How well do first-principles methods describe Li2O (Fm-3m)?

Static dielectric constant: calculated: r2SCAN+D3(BJ) 6.608; BLYP 7.889; LDA 6.881; AM05 7.61; r2SCAN+D4 6.88; PBE 7.6; HSE06 7.2; PBEsol 7.309; r²SCAN 6.981; r2SCANh 6.9; r2SCAN+D3(BJ)-ATM 6.751 | expt.: 8.06 (by infrared reflectivity, on a single crystal); 8.1 (single crystal, 298 K)
Volume: calculated: BLYP 8.32 Å³/atom; vdW-DF2 8.35 Å³/atom; r²SCAN 7.97 Å³/atom; PBE 8.255 Å³/atom; B3LYP 8.02 Å³/atom; HSE06 7.938 Å³/atom; LDA 7.602 Å³/atom; PBE+D3(BJ) 7.863 Å³/atom; PBEsol 8.035 Å³/atom; vdW-DF-cx 8.25 Å³/atom; AM05 8.136 Å³/atom; AFQMC on the volume (with the RPA's size correction) 8.06 Å³/atom; PET-MAD-S 1.6+D3(BJ) (machine-learned potential) 7.734 Å³/atom; SCAN 8.156 Å³/atom | expt.: 8.18 Å³/atom (diffraction); 8.26 Å³/atom (diffraction)
Heat capacity at 300 K: calculated: PET-OMAD-S (machine-learned potential) 53.79 J/(K mol Li2O); PBE 54.87 J/(K mol Li2O); PBEsol 53.4 J/(K mol Li2O); r²SCAN 54 J/(K mol Li2O); LDA 51.63 J/(K mol Li2O) | expt.: 54.1 J/(mol K) (heat capacity, 298 K); 53.5 J/(mol K) (heat capacity, 298 K); 54.1 J/(mol K) (heat capacity, 298 K)
Formation energy: calculated: BEEF-vdW -1.908 eV/atom; PBEsol -1.869 eV/atom; HSE06 -1.891 eV/atom; LDA -2.096 eV/atom; PET-OMATPES (a learned potential that was trained on r2SCAN), at its own relaxed structure and not DFT's -2.02 eV/atom; the RPA on formation and cohesion (on r2SCAN's orbitals) -2.05 eV/atom; vdW-DF-cx -1.935 eV/atom; PBE -1.841 eV/atom; optB88-vdW -2.066 eV/atom; PET-MAD (a learned potential that was trained on r2SCAN), at its own relaxed structure and not DFT's -1.997 eV/atom; r2SCAN0 -2.008 eV/atom; r2SCAN+D3(BJ)-ATM -2.04 eV/atom; PBE0 -1.903 eV/atom; HSEsol -1.931 eV/atom | expt.: -143.1 kcal/mol, or -2.068 eV/atom (formation enthalpy, 298.15 K); -598 kJ/mol, or -2.066 eV/atom (formation enthalpy, 298 K, Kubaschewski thermochemical tables); -142.4 kcal/mol, or -2.058 eV/atom (formation enthalpy, fluorite type, 298 K)
Lattice constant a: calculated: optB86b-vdW 4.604 Å; HSEsol 4.534 Å; vdW-DF-cx 4.626 Å; PBEsol 4.585 Å; LAK 4.597 Å; revPBE+D3 4.479 Å; PBE0 4.568 Å; LDA 4.493 Å; r²SCAN 4.573 Å; HSE06 4.567 Å; vdW-DF3-opt2 4.589 Å; PBE 4.627 Å; SCAN 4.568 Å; r2SCAN+D3 4.527 Å | expt.: 4.628 Å (antifluorite)
Highest zone-center phonon (calculated without LO-TO splitting): calculated: r2SCAN+D4 551 cm⁻¹; HSE06 541.6 cm⁻¹; AM05 527.6 cm⁻¹; PET-MAD-S 1.6 (machine-learned potential) 562.6 cm⁻¹; optB88-vdW 523.9 cm⁻¹; rigid-ion Morse (force field) 561.2 cm⁻¹; LDA 561.9 cm⁻¹; PET-OMat-S (machine-learned potential) 525.1 cm⁻¹; PBEsol 537.6 cm⁻¹; WC 530.2 cm⁻¹; r²SCAN 546.1 cm⁻¹; MACE-MPA-0 (machine-learned potential) 445.2 cm⁻¹; PBE 521.5 cm⁻¹; r2SCANh 551 cm⁻¹ | expt.: 520 cm⁻¹ (antifluorite, powder, Raman spectroscopy)
Thermal expansion at 300 K: calculated: PET-OMAD-S (machine-learned potential) 20.76 10⁻⁶/K; LDA 17.32 10⁻⁶/K; r²SCAN 21 10⁻⁶/K; PBEsol 19.27 10⁻⁶/K; PBE 21.48 10⁻⁶/K | expt.: 33.6 10⁻⁶/K (298 to 1273 K)
Cohesive energy: calculated: AFQMC 4.031 eV/atom; the RPA on formation and cohesion (on r2SCAN's orbitals) 3.82 eV/atom; r2SCAN+rVV10 4.04 eV/atom; AFQMC, on the r2SCAN structure 4.02 eV/atom; RPA, on the r2SCAN structure 3.82 eV/atom; PBE 3.95 eV/atom; r²SCAN 3.98 eV/atom; diffusion Monte Carlo, on the r2SCAN structure 4 eV/atom; diffusion Monte Carlo on cohesion (with LDA's fixed nodes) 4.023 eV/atom; AFQMC on cohesion (with the RPA's size correction) 4.03 eV/atom | expt.: 4.033 eV per atom; 278.83 kcal/mol, or 4.0304 eV per atom (single crystal, atomization enthalpy at 298.15 K)
Density: calculated: HSE06 2.084 g/cm³; PBE0 2.08 g/cm³; r2SCAN+rVV10 2.08 g/cm³; r2SCANh 2.09 g/cm³; PBEsol 2.058 g/cm³; PBE 2.004 g/cm³; r2SCAN0 2.12 g/cm³; HSEsol 2.13 g/cm³; r²SCAN 2.08 g/cm³ | expt.: 2.013 g/cm³ (given as specific gravity)
Entropy at 300 K: calculated: PET-OMAD-S (machine-learned potential) 36.6 J/(K mol Li2O); LDA 33.75 J/(K mol Li2O); PBEsol 36.42 J/(K mol Li2O); PBE 38.49 J/(K mol Li2O) | expt.: 9.056 cal/(mol K) (standard entropy, fluorite, 298 K); 37.6 J/(mol K) (standard entropy, cubic, 298.15 K); 9.1 cal/(mol K) (standard entropy, 298 K); 37.57 J/(mol K) (standard entropy, 298 K)